Computed values

| compound | symmetry | theory | remark | bulk/shear modulus ratio | longitudinal sound velocity [km/s] | transverse sound velocity [km/s] | average sound speed v_avg [km/s] | θ_Debye [K] | amorphous limit of the lattice thermal conductivity [W/(m K)] | experimental value |
|---|---|---|---|---|---|---|---|---|---|---|
| Mg₃Ni₄Ga₂ | C2/m, no. 12 | DFT (r2SCAN) | metallic, and in good metals electrons carry most of the heat | 2.31 | 4.95 | 2.60 | 2.90 | 350 | 0.93 | - |
| Sc₂CrSbO₈ | Cmmm, no. 65 | r2SCAN+U | - | 2.03 | 8.28 | 4.52 | 5.04 | 669 | 1.9 | - |
| LaYInSn | Amm2, no. 38 | DFT (r2SCAN) | metallic, and in good metals electrons carry most of the heat | 1.73 | 4.10 | 2.34 | 2.60 | 248 | 0.50 | - |
| MoRu₃Al₂ | P4/mmm, no. 123 | DFT (r2SCAN) | metallic, and in good metals electrons carry most of the heat | 2.18 | 6.53 | 3.48 | 3.89 | 483 | 1.3 | - |
| La4Sb2Te | I-42d | r2SCAN+rVV10 | metallic, and in good metals electrons carry most of the heat | 1.98 | 3.85 | 2.11 | 2.36 | 221 | 0.45 | - |
| Ca₆HfS₈ | Fm-3m, no. 225 | DFT (r2SCAN) | - | 1.46 | 5.83 | 3.49 | 3.86 | 398 | 0.85 | - |
| YIrZn₄ | F-43m, no. 216 | DFT (r2SCAN) | - | 1.97 | 4.76 | 2.62 | 2.92 | 350 | 0.90 | - |
| C₅H₇BrO₂Pd | P-1, no. 2 | r2SCAN+rVV10 | - | 1.81 | 2.85 | 1.61 | 1.79 | 240 | 0.69 | - |
| SrNi₅P₃ | Cmcm, no. 63 | DFT (r2SCAN) | metallic, and in good metals electrons carry most of the heat | 2.02 | 6.28 | 3.43 | 3.83 | 480 | 1.3 | - |
| NbVSb₄ | Cm, no. 8 | DFT (r2SCAN) | metallic, and in good metals electrons carry most of the heat | 1.22 | 4.74 | 2.97 | 3.27 | 348 | 0.76 | - |
| Sr₅As₂OS | P4/mmm, no. 123 | r2SCAN+rVV10 | - | 1.48 | 4.79 | 2.86 | 3.16 | 310 | 0.64 | - |
| BaPdCuSi₂ | I-4m2, no. 119 | DFT (r2SCAN) | metallic, and in good metals electrons carry most of the heat | 2.23 | 4.16 | 2.21 | 2.46 | 273 | 0.66 | - |
| IrAsS | Pca2₁, no. 29 | DFT (r2SCAN) | - | 1.49 | 5.84 | 3.48 | 3.85 | 452 | 1.1 | - |
| ScMg2In | Cmcm | DFT (r2SCAN) | metallic, and in good metals electrons carry most of the heat | 1.78 | 4.97 | 2.82 | 3.13 | 334 | 0.76 | - |
| Ba₂RhPtN | P4/mmm, no. 123 | r2SCAN+rVV10 | metallic, and in good metals electrons carry most of the heat | 2.27 | 3.81 | 2.01 | 2.24 | 232 | 0.53 | - |
| ordered SrRuGe₀.₅Si₀.₅ | P4mm, no. 99 | DFT (r2SCAN) | metallic, and in good metals electrons carry most of the heat | 1.19 | 3.65 | 2.30 | 2.53 | 263 | 0.56 | - |
| Sr₃MgPtO₆ | R-3c, no. 167 | DFT (r2SCAN) | - | 1.77 | 5.69 | 3.23 | 3.59 | 449 | 1.2 | - |
| LaNi₃CuAl | P2/m, no. 10 | DFT (r2SCAN) | metallic, and in good metals electrons carry most of the heat | 2.46 | 5.06 | 2.59 | 2.91 | 350 | 0.94 | - |
| Ir₃Al₄ | R-3m, no. 166 | DFT (r2SCAN) | metallic, and in good metals electrons carry most of the heat | 2.28 | 5.38 | 2.83 | 3.17 | 384 | 1.0 | - |
| La₃SbSe₂ | Immm, no. 71 | r2SCAN+rVV10 | metallic, and in good metals electrons carry most of the heat | 1.88 | 4.28 | 2.39 | 2.66 | 254 | 0.52 | - |
| InMoO4 | P-3m1 | r2SCAN+U | - | 2.29 | 3.83 | 2.01 | 2.25 | 255 | 0.63 | - |
| Ti₂Se₃ | R-3c, no. 167 | DFT (r2SCAN) | - | 1.81 | 5.25 | 2.96 | 3.29 | 356 | 0.82 | - |
| Y2O3 | R-3c | DFT (r2SCAN) | - | 2.22 | 6.78 | 3.60 | 4.02 | 490 | 1.3 | Y2O3 (Ia-3): longitudinal speed of sound 6.876 km/s (polycrystal, 99.99% dense, ultrasonic pulse-echo), Debye temperature 451 K; Y2O3 (cubic, Ia-3): transverse speed of sound 3.609 km/s (polycrystal, 298 K, resonance) |
| CeNi₄B | P6/mmm, no. 191 | DFT (r2SCAN) | metallic, and in good metals electrons carry most of the heat | 2.17 | 5.61 | 3.00 | 3.35 | 431 | 1.2 | - |
| ZrRh₆Ge₄ | P-6m2, no. 187 | DFT (r2SCAN) | metallic, and in good metals electrons carry most of the heat | 2.74 | 5.59 | 2.77 | 3.11 | 375 | 1.0 | - |
| ordered AgCd₀.₅Zn₁.₅GaS₄ | P1, no. 1 | DFT (r2SCAN) | - | 2.77 | 4.81 | 2.38 | 2.67 | 287 | 0.69 | - |
| magnesium thioindate | I-42m, no. 121 | r2SCAN+rVV10 | - | 2.11 | 4.07 | 2.19 | 2.45 | 250 | 0.55 | - |
| FeV(PO₄)₂F₂ | P-1, no. 2 | r2SCAN+U | - | 1.29 | 6.37 | 3.94 | 4.34 | 570 | 1.5 | - |
| Y2PdAl | P4/mmm | DFT (r2SCAN) | metallic, and in good metals electrons carry most of the heat | 2.46 | 4.54 | 2.33 | 2.61 | 275 | 0.64 | - |
| Ti₃Mo₁₃ | Amm2, no. 38 | DFT (r2SCAN) | metallic, and in good metals electrons carry most of the heat | 2.30 | 6.39 | 3.35 | 3.75 | 447 | 1.2 | - |
| C₂H₄N₂O₄ | P-1, no. 2 | r2SCAN+rVV10 | - | 2.43 | 3.72 | 1.92 | 2.15 | 304 | 0.95 | - |
| Eu₂(C₄O₄)₂(C₂O₄)·4H₂O | P2₁/c, no. 14 | r2SCAN+rVV10 | - | 1.62 | 4.09 | 2.38 | 2.64 | 352 | 0.99 | - |